First-principles data

r2SCAN with spin–orbit coupling predicts that p-type transport in GaLaOSe2 [Pca2_1] has a max. power factor/τ (Seebeck magnitude ≥ 100 μV/K, T = 300 K) of 2.8 ×10¹⁰ W/(m K² s) and a max. power factor/τ (Seebeck magnitude ≥ 100 μV/K, T = 600 K) of 11 ×10¹⁰ W/(m K² s).

GGA-PBEsol predicts that SnFe2 [P-3m1] (spins ferromagnetic) has an enthalpy of formation of 0.12 eV per atom.

r2SCAN+rVV10 gives cubic VCaO3 (on the lattice of SrVO3) a magnetic moment per atom of 0.20 μ_B/atom.

r2SCAN+U predicts that Fe11MgO18 [P1] has an electron effective mass mn* (density of states) of 5.3 mₑ, an effective DOS Nc (T = 300 K) of 3.1e+20 cm⁻³, an energy separation to the next conduction band of the same spin of 2.17 eV, an E_CBM(opposite spin) − E_CBM of 2.07 eV, a hole effective mass mp* of 3.6 mₑ and a density of states effective mass of holes of 4.1 mₑ.

r²SCAN predicts that strontium pyrotantalate (Sr2Ta2O7) [C2/m] has a shear elastic modulus of 25 GPa and a Young's modulus E of 69 GPa.

r²SCAN gives EuSrF4 [P4/mmm] a cell volume per atom of 16.3 Å3/atom.

r²SCAN gives PdPt2Sb [P4/mmm] a bulk modulus of 192 GPa.

PBEsol+D3 predicts that ZnCd3Te3S [Pmm2] (remark: without LO-TO splitting) has an ω_max(Γ) of 289 cm⁻¹.

r²SCAN predicts that fresnoite-type barium titanium germanate [P4bm] has a Ti quadrupolar coupling constant CQ (absolute value) of 5.91 MHz, a Ti NQR frequency ν_NQR (highest line) of 1.27 MHz, an EFG Vzz (Ge) of -8.48 ×10²¹ V/m², a ηQ(Ge) of 0.90, a Ge quadrupolar coupling constant CQ (absolute value) of 40.2 MHz and a Ge NQR frequency ν_NQR (highest line) of 6.24 MHz.

r²SCAN gives AlCu6Mg [P-6m2] a mean density of states in a window of roughly ±0.4 eV centred on EF of 0.287 states/eV per atom.

r2SCAN+rVV10 with HSE06 band edges gives tetragonal CoPt(101)/cubic BaSe(100) (remark: this method failed a lab check: a barrier's change between two metals on one substrate) a Schottky barrier to the conduction band of 0.60 eV and a Schottky barrier to the valence band of 2.06 eV.

r²SCAN gives CaMg3Bi2N6 [P1] a minimum optical phonon frequency ω_min at the Γ point (imaginary modes negative) of 97.21 cm⁻¹.

r2SCAN+rVV10 predicts that BiInBa2O [P2_1/m] (at 300 K) has a frequency at which the normalised accumulated lattice thermal conductivity reaches 50% of 31 cm⁻¹ and a frequency at which the normalised accumulated lattice thermal conductivity reaches 90% of 83 cm⁻¹.

r²SCAN predicts that Zr substituting for Mn (next to 4 Co and 4 Mn) in Mn2CoAl [F-43m] (1 in 16) has a calculated HOMO-LUMO gap of 0.000 eV.

r²SCAN gives ZnSr2SbO6 [R-3] a magnetic moment per atom of 0.10 μ_B/atom.

r2SCAN+D3(BJ) gives MgHgS2 [R-3m] a static dielectric constant ε0 of 8.0.

GGA-PBEsol gives ordered Mg0.5Zn0.5Zr2 [P4/mmm] a minimum optical phonon frequency ω_min at the Γ point (imaginary modes negative) of 67.93 cm⁻¹.

r²SCAN gives PbCaNa2F8 [Pmmm] a mh* along b of 0.93 mₑ and an a-axis hole mass mh,a of 16 mₑ.

r²SCAN gives IrBa4O6 [R-3c] a mass-specific heat capacity at 300 K of 0.291 kJ/(kg K).

r2SCAN+rVV10 gives ScLa4Te5 [I4/mmm] an unscreened Drude plasma energy of 3.81 eV, a smallest principal Drude plasma energy ħω_p of 3.09 eV, a first (lowest) plasmon energy of 13.96 eV, a solar absorptance αs (opaque) of 55 %, a T_lum (film thickness 10 nm) of 71 % and a spectral width of the indefinite-permittivity range of 0.00 eV.

r²SCAN predicts that CuAl2-type iron digermanide has a largest atomic magnetic moment of 2.08 μB, a Js of 0.00 T, an absolute value of the spin polarization at EF of 0.00 % and an energy of the lowest non-ferromagnetic order relative to the ferromagnetic state of -68 meV per magnetic atom. Experiment gives FeGe2 (I4/mcm) an ordered moment of 1.2 μB (for Fe).

r²SCAN predicts that PdNi3Si4 [P2_1/m] (at 300 K) has a median mean free path of heat-carrying phonons of 41 nm, a median vg of heat-carrying phonons of 3.6 km s⁻¹ and a median phonon lifetime (heat-carrying modes) of 10 ps.

r2SCAN+rVV10 shifted to the HSE06 gap predicts that C15H20O4S [P-1] has a photon energy at which the direct absorption coefficient reaches 1 μm⁻¹ of 5.55 eV, a calculated offset of the absorption onset above the band gap of 0.82 eV, a photon energy at which the direct absorption coefficient reaches 10 μm⁻¹ of 5.68 eV, a direct absorption coefficient at 589 nm of 0.00 per μm and an ideal PCE at 0.5 μm absorber thickness (direct transitions only) of 0.0 %.

r2SCAN+rVV10 predicts that Na3Mg2UTe6 [C2/m] has an electron effective mass mn* (density of states) of 6.6 mₑ, an effective DOS Nc (T = 300 K) of 4.2e+20 cm⁻³, an energy separation to the next conduction band of the same spin of 0.00 eV, a hole effective mass mp* of 0.95 mₑ, a density of states effective mass of holes of 2.0 mₑ and an effective density of states in the valence band at 300 K of 7.3e+19 cm⁻³.